Computed values

| Compound | Symmetry | Case | Functional | Remark | Result | experiment |
|---|---|---|---|---|---|---|
| Ru3Sc2W | P-3m1 | - | r2SCAN | - | shear modulus of elasticity 103 GPa; elastic modulus (E) 265 GPa; Poisson coefficient 0.29; D_calc 10.2 g/cm3; inverse volume compressibility 209 GPa; A^U 0.25 | - |
| ScHfRh2 | Fm-3m | - | r2SCAN | - | average Bader charge of Sc 1.59 e; average Bader charge of Hf 1.61 e; average Bader charge of Rh -1.60 e | - |
| IrO9V3 | C2/c | F on the O site (F_O), site 8f at 0.1 0.39 0.91, in the growth that favours it most | r2SCAN with HSE06 band edges | further charges may be stable | defect formation enthalpy with the Fermi energy at midgap 1.00 eV | - |
| BaPtSb | P-6m2 | (10-11) surface, ending in Pt over Ba | r2SCAN+rVV10 | - | workfunction 3.47 eV | - |
| CaSr3Te4 | Cmmm | p-type transport | HSE06 with spin–orbit coupling | - | absolute Seebeck coefficient S(T = 900 K) at doping level N = 1e+18 cm⁻³ 603 μV K⁻¹; absolute Seebeck coefficient S(T = 900 K) at doping level N = 1e+19 cm⁻³ 405 μV K⁻¹; absolute Seebeck coefficient S(T = 900 K) at doping level N = 1e+20 cm⁻³ 216 μV K⁻¹; absolute Seebeck coefficient S(T = 900 K) at doping level N = 1e+21 cm⁻³ 74 μV K⁻¹ | - |
| Ba2Fe2OSe2H2 | I4/mmm | - | r2SCAN | - | near-Fermi-level density of states (DOS, window half-width ≈ 0.2 eV) 0.236 states/eV per atom; spin polarization ratio near the Fermi energy -99.91 %; Hill-averaged shear modulus G_H 33.49 GPa; Young's modulus (Voigt–Reuss–Hill average) 84.68 GPa; elastic stiffness c11 116.4 GPa; elastic stiffness c12 59.74 GPa | - |
| rock-salt CdO | - | - | SCAN | - | average volume per atom 13.1 Å^3/atom | volume 12.94 Å³/atom (diffraction) |
| AgRhSe2 | C2/m | - | r2SCAN | - | effective electron mass at 17° to the a direction 0.22 m₀; electron effective mass at 17° from the normal to the ab plane 0.24 m₀; electron effective mass along [010] 0.25 m₀ | - |
| CaIn4MgS8 | R3m | electron transport | r2SCAN with spin–orbit coupling | - | absolute Seebeck coefficient S(T = 300 K) at doping level N = 1e+18 cm⁻³ -253 μV K⁻¹; absolute Seebeck coefficient S(T = 300 K) at doping level N = 1e+19 cm⁻³ -93 μV K⁻¹; absolute Seebeck coefficient S(T = 300 K) at doping level N = 1e+20 cm⁻³ -25 μV K⁻¹ | - |
| Zr3Ti3NiAs2 | P-62m | - | r2SCAN | metallic, and in good metals electrons carry most of the heat | B/G ratio 1.83; longitudinal speed of sound 6.06 km s⁻¹; transverse sound velocity 3.41 km s⁻¹; average sound velocity 3.79 km s⁻¹; Debye characteristic temperature 435 K; amorphous limit of the lattice thermal conductivity 1.1 W/mK | - |
| CS2 | Pa-3 | - | HSE06+D3 | - | lowest zone-center optical phonon frequency (negative if imaginary) 31.13 cm⁻¹ | - |
| BaCu2SiSeS3 | P1 | - | r2SCAN | - | hole effective mass at 8° from the a* axis 0.74 m₀; hole effective mass at 6° from the b axis 2.1 m₀; hole effective mass m_h* at 12° from the (001) normal 4.0 m₀ | - |
| MgZrS2 | P63/mmc | - | r2SCAN | - | high-frequency dielectric constant ε_∞ (r2SCAN) 12.79 | - |
| Ag3AmSe3 | R-3 | - | r2SCAN | - | barycentre of the filled part of the Se 4p band referenced to the Fermi energy -2.91 eV | - |
| O4TaV(11-1) surface | P21/c | outermost layer O, subsurface TaVO2, from the bulk band edges | r2SCAN+U | - | surface electron affinity χ 5.03 eV | - |
| BaCu(PO4)Cl | P212121 | - | r2SCAN+U | - | principal EFG component V_zz at the Ba site -6.84 ×10²¹ V/m²; EFG asymmetry parameter η at the Ba site 0.54; Ba NQCC (absolute value) 39.0 MHz; highest ν_NQR(Ba) 20.4 MHz; principal EFG component V_zz at the Cu site -17.8 ×10²¹ V/m²; EFG asymmetry parameter η at the Cu site 0.13 | - |
| LiMnO4·3H2O | P63mc | - | r2SCAN+rVV10 | without LO-TO splitting | maximum zone-center phonon frequency (no LO-TO splitting) 3639 cm⁻¹ | - |
| Ca2Ni4P3Zn | P-4m2 | neutral Ca monovacancy (V_Ca), 30-atom cell, from the pure elements | PET-OMAD-S (machine-learned potential) | - | formation energy 3.30 eV | - |
| CuHg3S4 | Pmn21 | - | r2SCAN | - | ρλ figure of merit along the worst transport axis 41.5 ×10⁻¹⁶ Ω m² | - |
| O5V2 | Cc | - | r2SCAN+rVV10 | - | calculated energy gap 1.88 eV | O5V2 (layered bulk O5V2, Pmmn): optical gap 2.35 eV (optical measurement from earlier literature) |
| CsO6ScSe2 | Pnma | - | r2SCAN | - | vibrational contribution to the free energy at 50 K 61 meV per atom; vibrational contribution to the free energy at 100 K 57 meV per atom; vibrational contribution to the free energy at 200 K 42 meV per atom; vibrational contribution to the free energy at 298 K 19 meV per atom; vibrational contribution to the free energy at 600 K -88 meV per atom; vibrational contribution to the free energy at 1000 K -285 meV per atom | - |
| Ag3La4Sb8 | I-42m | - | r2SCAN+rVV10 | - | Ag–Sb nearest-neighbor distance 2.80 Å; smallest antimony–antimony separation d_min 3.14 Å; La–Sb nearest-neighbor distance 3.27 Å | - |
| AlIrO6Sc | P-31c | at 600 K | r2SCAN | - | κ_L along a in a single 100 nm grain 4.2 W/mK; grain-interior phonon thermal conductivity parallel to b at 100 nm grain size 4.2 W/mK; lattice thermal conductivity κ_L of an individual 100 nm crystallite along the c axis 3.0 W/mK | - |
| Ba7Sb3O2 | I4/mmm | - | r2SCAN | - | bulk modulus B_0 38 GPa | - |